First-principles data

PBEsol run on B20 MnSi (P213) finished: density of electronic states g(E) within roughly 0.2 eV on either side of the Fermi level = 0.689 states/eV per atom, near-E_F spin polarization = -34.80 %, maximum site-projected spin moment = 0.930 μ_B [observed: ordered moment = 0.4 μB (cubic B20, for Mn, 0 K)]